Computed values

| Crystal | Space group | Case | Theory | Remark | Result | lab value |
|---|---|---|---|---|---|---|
| GaP with 20% GaAs, doped with 10^19.2 cm⁻³ C, grown at 725 °C with anion share 0 and 10^−1.5 bar of hydrogen, annealed at 375 °C | - | - | VASP (PBEsol with hybrid band edges) | - | base-10 logarithm of the hole concentration per cm³ 18.10; log10 of the solubility limit in cm⁻³ 14.85; supersaturation in energy terms 1.27 eV | - |
| LiCuF4 | P21212 | - | r2SCAN | - | calculated density 4.01 g/cm^3; energy relative to the most stable decomposition products -11 meV atom⁻¹; cohesive energy per atom 3.69 eV per atom | - |
| hcp Hf | P63/mmc | - | LDA | - | average volume per atom 20.9 Å³/atom | volume 22.35 Å³/atom (diffraction) |
| Ge2As2Te5 | P-3m1 | - | r2SCAN+rVV10 | - | average volume per atom 27.7 Å³/atom | - |
| I2N2TiZr | Pmm2 | ultrathin sheet, layer number N = 1 | PBE+D3(BJ) | - | cleaving energy 0.30 J/m² | - |
| BaAgSb | P4/nmm | - | r2SCAN+rVV10 | - | calculated density 6.59 g/cm^3; energy relative to the most stable decomposition products 92 meV atom⁻¹; cohesive energy per atom 3.56 eV per atom; N(E_F) 0.06 per eV per atom | - |
| WPo3O9 | P-3 | - | r2SCAN+rVV10 | - | lowest zone-centre optical mode frequency 43 cm^-1; highest zone-centre vibrational frequency including the LO shift 863 cm^-1; lowest principal static relative permittivity 14.77 | - |
| Li5Be2Cd3P5 (lithium beryllium cadmium phosphide) | P1 | spin polarization neglected | r2SCAN | - | E_f -0.53 eV per atom | - |
| MgZrPt | F-43m | - | PBEsol | - | highest magnetic moment on any atom 0.22 μ_B; saturation magnetic polarisation J_s 0.10 T; abs(P(E_F)) 18 % | - |
| LiBaAs (lithium barium arsenide) | P-6m2 | pressurized to 0.5 GPa | LDA (VWN) | - | conduction-band effective mass 0.12 mₑ | - |
| CaNi2Pb | P4mm | - | r2SCAN | - | calculated density 7.61 g/cm^3; energy relative to the most stable decomposition products 135 meV atom⁻¹; cohesive energy per atom 3.75 eV per atom; N(E_F) 0.58 per eV per atom | - |
| B1 CHf | - | pressurized to 8 GPa | r2SCAN | - | D(E) averaged from about 0.2 eV below to about 0.2 eV above E_F 0.121 states/eV per atom | - |
| Sr2Nb2O7 | Cmc21 | - | LDA, an upper bound | - | E_nonpolar − E_polar 2.7 meV atom⁻¹; ferroelectric switching barrier 2.7 meV atom⁻¹ | - |
| Zn4CoO5 | P3m1 | - | r2SCAN+U | - | calculated density 5.61 g/cm^3; energy relative to the most stable decomposition products 2 meV atom⁻¹ | - |
| FO3SrTa | Cmc2_1 | - | r2SCAN | - | E_f -3.49 eV per atom | - |
| Ca2YNbO6 (calcium yttrium niobium oxide) | P2_1/c | - | r2SCAN | - | calculated band gap 3.96 eV | - |
| AuAlTe2 (gold aluminum telluride) | P-3m1 | - | PBEsol | - | calculated band gap 0.00 eV | - |
| α-NiS | P63/mmc | at 5 GPa | PBEsol | - | e-ph resistivity at 300 K (I ∥ ab) 47.81 micro-ohm cm; 300 K lattice-scattering resistivity along c 25.68 micro-ohm cm; electron-phonon coupling parameter 0.724; 300 K electron mean free path 3.333 nm | - |
| LaO6SbSr2 | P2_1/c | temperature: 300 | Boltzmann equation in PET-MAD, on a structure that the potential relaxed and DFT didn't | - | Tr(κ_L)/3 at 300 K (BTE, ML interatomic potential) 2.05 W m-1 K-1; κ_L along the highest-κ_L direction (BTE, MLIP, 300 K) 2.33 W m-1 K-1; κ_L along the lowest-κ direction at 300 K (MLIP, BTE) 1.79 W m-1 K-1; lattice thermal conductivity anisotropy ratio κ_max/κ_min at 300 K (BTE, machine-learned potential) 1.30; Tr(κ_L)/3 of the isotope-pure crystal at 300 K from the phonon Boltzmann equation with an ML interatomic potential 2.05 W m-1 K-1; mode-averaged relative phonon linewidth ⟨Γ/ω⟩ (MLFF + BTE, 300 K) 3.4 % | - |
| hexagonal Cu5Yb | - | - | r2SCAN | - | magnetic moment per atom 0.00 μB per atom | - |
| Ba3Ge2O4Te3 | R3m | - | HSE06 | - | calculated E_g^dir 2.15 eV | band gap 2.08 eV (trigonal) |
| intermetallic FeIr | Pm-3m | - | PBE | - | calculated density 15.28 g/cm^3; energy relative to the most stable decomposition products 62 meV atom⁻¹; cohesive energy per atom 6.16 eV per atom; N(E_F) 0.32 per eV per atom | - |
| half-Heusler ScNiSb | F-43m | +1.2% uniaxial strain along [001] | PBEsol | - | lowest zone-centre optic mode frequency (negative when imaginary) 199.1 cm^-1; lattice thermal conductivity at 300 K, averaged over x, y and z 14.06 W m-1 K-1; basal-plane (⊥ c) lattice thermal conductivity at T = 300 K 14.32 W m-1 K-1; c-axis lattice thermal conductivity at 300 K 13.54 W m-1 K-1; isotropic average of the lattice thermal conductivity tensor at 300 K in the absence of isotopic disorder 14.51 W m-1 K-1 | unstrained ScNiSb (F-43m): thermal conductivity 8.1 W/(m K) (295 K, measured total) |
| Zr3Te2S | R32 | (10-10) surface, 3.7 Å film | r2SCAN+SOC | doubtful: it includes the strain energy of another functional's geometry | surface energy 0.91 J/m² | - |
| Ba2ClCsI4 | I4/mcm | - | r2SCAN, of the electrons alone | - | refractive index anisotropy (Δn) 0.014; RI 1.885 | - |
| C54-Si2Ti | - | - | LDA | doubtful: it includes the strain energy of another functional's geometry | E_f -0.65 eV per atom | formation enthalpy -42.9 kcal/mol (298 K) |
| LaPt2Au3 | P6/mmm | no spin | r2SCAN | - | modulus of elasticity in shear 49 GPa; Young's modulus 131 GPa | - |
| Rb2MgCdF6 (rubidium magnesium cadmium fluoride) | P4/mmm | - | r2SCAN | - | magnetic moment per atom 0.00 μB per atom | - |
| L12 Al3Sc | Pm-3m | - | PBEsol | - | bulk modulus B 92 GPa | bulk modulus 91.5 GPa (L12 ordered cubic, 298 K) |
| ε-FeSi | - | (111) in-plane biaxial strain of -2% | GW (G₀W₀@PBE) | - | calculated band gap 0.25 eV | unstrained FeSi (P213): band gap 0.04 eV (approximate, correlated semiconductor, low-temperature gap) |
| La2MnVO6 (lanthanum manganese vanadium oxide) | P2_1/c | - | r2SCAN+U | - | calculated density 6.36 g/cm^3 | - |
| cotunnite F2Sr | - | - | PBEsol ΔSCF estimate | - | estimated depth of the Ce³⁺ 5d level below the conduction band edge 0.38 eV | - |